* samarium bismuth antimonide Sm2BiSb (#194): r2SCAN meta-GGA (remark: 4f moments left out) magnetic moment per atom 0.00 Bohr magnetons per atom
* intermetallic SrMg2Rh2 (#139): SevenNet-0 (machine-learned potential) Hill-averaged shear modulus GH 18.92 GPa, Hill-averaged Young's modulus 52.71 GPa, elastic stiffness constant C11 113.2 GPa, elastic stiffness constant C12 54.40 GPa, elastic stiffness constant C13 75.59 GPa, elastic stiffness constant C33 99.16 GPa
* P63/mmc BN(0001) on Fm-3m MgS(100): r2SCAN+rVV10 with HSE06 band edges valence-band edge of BN above that of MgS -0.793 eV, conduction-band edge of BN above that of MgS 0.890 eV
* LaRhAuGe2 (P4/nmm): r2SCAN meta-GGA interband contribution to ε2 at 3 eV 10, interband contribution to ε2 at 5 eV 8.4
* SnCSi (#44): CHGNet 0.3.0 (machine-learned potential) min. optical phonon freq. at Γ (imag. as negative) 53.65 1/cm
* Rh2CoAl (P4/mmm): r2SCAN meta-GGA interband contribution to ε2 at 3 eV 17, interband contribution to ε2 at 5 eV 5.6
* NaVBr4 (P-1): r2SCAN+U+rVV10 absolute value of eQV_zz/h at the vanadium nucleus 9.12 MHz, V NQR frequency ν_NQR (highest line) 1.88 MHz
* calcium scandium nitride Ca4Sc3N5 (#164): r2SCAN meta-GGA magnetic moment per atom 0.00 Bohr magnetons per atom
* copper magnesium nickel oxide Cu4Mg4NiO9 (#12): HSE06 hybrid DFT atomic volume 9.6 Å^3/atom
* Pb2Ge3C (Cm): r2SCAN+rVV10+SOC atomic volume 23.5 Å^3/atom
* Cs3Mo2O6F3 (#194): r2SCAN meta-GGA atomic volume 19.4 Å^3/atom; vs measured: volume = 19.06 Å³/atom (diffraction)
* NiTaO(PO4)2 (Pnma): HSE06 hybrid DFT calculated direct band gap 1.35 eV, calculated band gap including spin-orbit coupling 1.35 eV
* GeTeSe (#11), at T = 600 K: r2SCAN+rVV10 median group speed of heat-carrying modes in the direction of poorest heat conduction 0.98 km/s, median heat-carrier lifetime in the least thermally conductive direction 6.5 ps
* Ge4Se3S (#2), at T = 300 K: r2SCAN+rVV10 lattice thermal conductivity 4.0 W/m-K, isotopically pure κph 4.1 W/m-K, phonon thermal conductivity for a grain size of 100 nm 2.8 W/m-K, thermal diffusivity due to phonons 2.3 mm²/s, isochoric heat capacity Cv 1.71 MJ/(m³ K), anharmonic phonon line width in % of frequency (heat-capacity-weighted average) 0.95
* Ta7VC8 (P-1), neutral C vacancy (site 1 of 4), 32-atom cell, from the pure elements: r2SCAN meta-GGA defect formation enthalpy ΔHf 0.76 eV
* platinum germanide PtGe (#187): DFT (PBEsol) atomic volume 18.2 Å^3/atom; vs measured: PtGe (Pnma): volume = 16.14 Å³/atom (diffraction)